Ga2Te3H6O12 (R3c, hexagonal axes, Z = 6, 295 K, diffraction) | measured | unit cell volume 1600 Å³
LiI (NaCl structure, Fm-3m, Z = 4, 298 K) | measured | unit cell volume 218 Å³
Zn (hexagonal, P63/mmc, 2 atoms per cell) | measured | unit cell volume 30 Å³
Pt3Si (U3Si type, I4/mcm, Z = 4) | measured | unit cell volume 234 Å³
Cu2HgI4 (I-42m, Z = 2, diffraction) | measured | unit cell volume 454 Å³
Ba2Si (Pnma, Z = 4, diffraction) | measured | unit cell volume 450 Å³
Cs3GdP2O8 (P21, 56 atoms per cell, 296 K, diffraction) | measured | unit cell volume 1080 Å³
Sn4B3Ir7 (P63/m, Z = 2, diffraction) | measured | unit cell volume 419 Å³